DFT results

At the DFT (PBEsol) level, ordered ZnS₀.₅Te₀.₅ (No. 156) (-1% biaxial strain parallel to (0001)) shows a compression modulus of 64 GPa.
According to DFT (LDA), calcium oxide (external pressure of 16 GPa) has a compression modulus of 198 GPa. Experiment gives CaO (rocksalt, Fm-3m) at ambient pressure a bulk modulus of 105.9 GPa.
At the SevenNet-0 (machine-learned potential) level, RbO₃I (No. 160) shows a compression modulus of 20 GPa.
At the PET-OMAD-S (machine-learned potential) level, NaLi₂Y₃S₆ (No. 12) shows a compression modulus of 45 GPa.
According to DFT (r2SCAN), YAu₂Sn (No. 225) has a compression modulus of 99 GPa.
According to DFT (PBE), Ti₉Sn₂B₂S₆ (No. 187) has a compression modulus of 137 GPa.
According to DFT (LDA), ordered BeTe₀.₅S₀.₅ (No. 115) has a compression modulus of 79 GPa.
At the DFT (PBEsol) level, high-pressure rhombohedral KO₃Cl shows a compression modulus of 17 GPa.
According to DFT (r2SCAN), Mg2TaN3 (C2/c) has a compression modulus of 159 GPa.
According to DFT (PBEsol), cubic Laves phase LaAl2 (Fd-3m) has a compression modulus of 72 GPa. As measured, LaAl2 (Fd-3m) has a bulk modulus of 69 GPa.
At the DFT (PBEsol) level, potassium bismuth sulfide (No. 166) shows a compression modulus of 42 GPa.
According to r2SCAN+rVV10, AgAlS2 (P3m1) has a compression modulus of 88 GPa.
According to DFT (r2SCAN), Li2EuSn (Fm-3m) has a compression modulus of 35 GPa.
According to DFT (PBE), HoNiBC (No. 129) has a compression modulus of 164 GPa.
At the DFT (PBEsol) level, cubic dicalcium germanide shows a compression modulus of 37 GPa.
According to r2SCAN+rVV10, uranyl metaborate (No. 5) has a compression modulus of 55 GPa.
At the PET-OMAD-S (machine-learned potential) level, platinum shows a compression modulus of 264 GPa. Experimentally, Pt (Fm-3m) has a bulk modulus of 278.3 GPa (298 K, isothermal).
According to DFT (PBEsol), TlGaSe2 (I4/mcm) has a compression modulus of 33 GPa.
According to DFT (r2SCAN), Sc₂Ni₂In (No. 65) has a compression modulus of 99 GPa.
According to DFT (r2SCAN), LuAcWO₆ (No. 188) has a compression modulus of 128 GPa.
At the DFT (PBEsol) level, InAlPAs (Pmm2) (-1.5% biaxial strain in the (001) plane) shows a compression modulus of 75 GPa.
At the DFT (PBEsol) level, B2 RuZr (No. 221) shows a compression modulus of 199 GPa.
According to PET-OMAD-S (machine-learned potential), SrGaSnH (P3m1) has a compression modulus of 42 GPa.
At the DFT (PBE) level, MgIr₃ (No. 194) shows a compression modulus of 232 GPa.
According to DFT (PBEsol), ordered Sn₀.₅Ge₀.₂₅Si₀.₂₅ (No. 115) (+2.4% biaxial strain parallel to (001)) has a compression modulus of 50 GPa.
According to DFT (PBEsol), rock-salt BaS (Fm-3m) (at 6 GPa) has a compression modulus of 72 GPa. As measured, BaS (Fm-3m) at ambient pressure has a bulk modulus of 39.42 GPa (powder).
At the DFT (PBEsol) level, CsCl-type cesium bromide (external pressure of 8 GPa) shows a compression modulus of 52 GPa. Experiment gives CsBr (CsCl type, Pm-3m) at ambient pressure a bulk modulus of 15.5 GPa (mean cation polyhedral modulus, equals crystal's by symmetry).
At the DFT (PBE) level, Cr3ReB4 (Imm2) shows a compression modulus of 317 GPa.
According to DFT (r2SCAN), Ni2MnSn (P4/mmm) has a compression modulus of 150 GPa.
According to DFT (PBEsol), monoclinic zirconia (No. 14) has a compression modulus of 179 GPa. As measured, it has a bulk modulus of 210 GPa (ZrO2 type, 7-coordinated).
According to DFT (r2SCAN), RhCd₂H (No. 123) has a compression modulus of 83 GPa.
According to DFT (PBEsol), rutile germanium dioxide (-0.5% biaxial strain parallel to (001)) has a compression modulus of 239 GPa. In the lab, unstrained GeO2 (rutile structure, P42/mnm) shows a bulk modulus of 257.6 GPa (298 K, adiabatic).